According to HSE06, Ta$_2$AlLuO$_8$ (space group Imm2) has a min. optical phonon freq. at Γ (imag. as negative) of 54.28 cm^-1.
According to PET-OMat-S (machine-learned potential), Cu$_2$Mg$_2$Sr$_3$As$_4$ (space group P$\bar{3}$m1) has a min. optical phonon freq. at Γ (imag. as negative) of 52.01 cm^-1, an orientation-averaged phonon thermal conductivity at 300 K of 3.642 W/mK, a κ$_L$ perpendicular to c at 300 K of 4.056 W/mK, a phonon thermal conductivity along the c-axis at 300 K of 2.814 W/mK and a mean phonon thermal conductivity κ$_{ph}$ at 300 K, excluding phonon-isotope scattering of 3.674 W/mK.
At the GFN1-xTB (tight binding) level, B3GaP4 (space group P3m1) shows a min. optical phonon freq. at Γ (imag. as negative) of 53.62 cm^-1.
According to PBEsol, B$_3$PAsSb (space group Imm2) has a min. optical phonon freq. at Γ (imag. as negative) of 137.5 cm^-1.
At the r²SCAN level, MgAg2TiS4 (space group I-4) shows a min. optical phonon freq. at Γ (imag. as negative) of 34.62 cm^-1, an average electronic part of the relative permittivity of 6.583 and a mean long-wavelength refractive index of 2.566.
According to r²SCAN, SnMgPb$_3$S$_5$ (space group R3m) has a min. optical phonon freq. at Γ (imag. as negative) of 30.96 cm^-1.
At the SevenNet-0 (machine-learned potential) level, Ag$_3$Y$_2$ (space group I4/mmm) shows a min. optical phonon freq. at Γ (imag. as negative) of 68.18 cm^-1.
According to PBEsol, SrHg3Ga (space group I4mm) (-1.5% uniaxial strain along [100]) has a min. optical phonon freq. at Γ (imag. as negative) of 26.52 cm^-1.
According to PBEsol, Zr5Ru4In (space group P4/mmm) has a min. optical phonon freq. at Γ (imag. as negative) of 49.51 cm^-1.
According to r²SCAN, CdSiP2 (space group I-42d) (+1.2% uniaxial strain along [110]) has a min. optical phonon freq. at Γ (imag. as negative) of 69.33 cm^-1, an average electronic part of the relative permittivity of 9.621 and a mean long-wavelength refractive index of 3.102. As measured, unstrained CdSiP2 (I-42d) has a refractive index of 3.11 (at 1064 nm, along c, quoted index for the pump beam).
At the r²SCAN level, MoV$_2$TiO$_6$ (space group R3) (remark: doubtful) shows a min. optical phonon freq. at Γ (imag. as negative) of 113.0 cm^-1.
According to GFN1-xTB (tight binding), 4H-Ag (-1.2% uniaxial strain along [11-20]) has a min. optical phonon freq. at Γ (imag. as negative) of 44.46 cm^-1.
According to Stillinger-Weber (force field), CdZn4Se4Te (space group R3m) (-0.8% biaxial strain in the (11-20) plane) has a min. optical phonon freq. at Γ (imag. as negative) of 36.88 cm^-1.
According to PBEsol, tetragonal Ta2IrPtCu2Al2 (space group P-4m2, No. 115) has a min. optical phonon freq. at Γ (imag. as negative) of -28.53 cm^-1.
According to r²SCAN, CsRbGeCl4 (space group I4mm) (+2% uniaxial strain along [110]) (remark: doubtful: two programs disagree under PBEsol) has a min. optical phonon freq. at Γ (imag. as negative) of -123.9 cm^-1.
At the PBEsol level, BiCaAsO$_6$ (space group P312) shows a min. optical phonon freq. at Γ (imag. as negative) of 103.1 cm^-1, an average electronic part of the relative permittivity of 4.379, a mean long-wavelength refractive index of 2.093 and a signed birefringence (n$_ε$ − n$_ω$) of -0.360.
According to HISS, B2 InRh (-1.6% biaxial strain in the (110) plane) has a min. optical phonon freq. at Γ (imag. as negative) of 172.2 cm^-1.
According to PBEsol, Pb$_3$BaS$_4$ (space group Cmmm) (-0.8% uniaxial strain along [010]) has a min. optical phonon freq. at Γ (imag. as negative) of -27.58 cm^-1.
According to MACE-MPA-0 (machine-learned potential), Sn$_4$Ni$_2$Co (space group R$\bar{3}$m) has a min. optical phonon freq. at Γ (imag. as negative) of 83.71 cm^-1.
At the r2SCAN+D3(BJ) level, Zr3TiSe2Te6 (space group P2/m) shows a min. optical phonon freq. at Γ (imag. as negative) of 40.42 cm^-1.
According to r²SCAN, LaC$_2$ (space group I4/mmm) (on the lattice of EuC2) has a min. optical phonon freq. at Γ (imag. as negative) of 293.7 cm^-1.
According to PET-OMat-S (machine-learned potential), In$_5$N$_2$PAs$_2$ (space group R3m) has a min. optical phonon freq. at Γ (imag. as negative) of 32.01 cm^-1.
At the r²SCAN level, Cs$_3$As (space group Fm$\bar{3}$m) shows a min. optical phonon freq. at Γ (imag. as negative) of 46.88 cm^-1.
At the PBEsol level, Al$_2$Ru$_3$W (space group P4/mmm) (+1% biaxial strain in the (100) plane) shows a min. optical phonon freq. at Γ (imag. as negative) of 106.9 cm^-1.
According to PBEsol, GaIn$_2$N$_3$ (space group P$\bar{3}$m1) (+1.5% uniaxial strain along [0001]) has a min. optical phonon freq. at Γ (imag. as negative) of 101.7 cm^-1.
According to HSE06, Sc3P2Se (space group Immm) has a min. optical phonon freq. at Γ (imag. as negative) of 128.8 cm^-1.
According to LDA, r-BN (space group R3m) (at 4.5 GPa) has a min. optical phonon freq. at Γ (imag. as negative) of 694.7 cm^-1.
At the PET-OMat-S+D3(BJ) (machine-learned potential) level, ScAgMgSe$_3$ (space group Cm) shows a min. optical phonon freq. at Γ (imag. as negative) of 24.13 cm^-1.
At the PET-OMat-S (machine-learned potential) level, AlNaAsH (space group P6$_3$mc) shows a min. optical phonon freq. at Γ (imag. as negative) of 53.08 cm^-1.
At the r²SCAN level, Tl$_2$HSBr (space group P4mm) shows a min. optical phonon freq. at Γ (imag. as negative) of -147.4 cm^-1, an average electronic part of the relative permittivity of 5.613 and a mean long-wavelength refractive index of 2.369.
According to MACE-MPA-0 (machine-learned potential), Rh$_2$YGeAs (space group I4mm) has a min. optical phonon freq. at Γ (imag. as negative) of 96.67 cm^-1.
According to PET-MAD-S 1.6 (machine-learned potential), Ta2W3Ti2 (space group R-3m) has a min. optical phonon freq. at Γ (imag. as negative) of 92.53 cm^-1.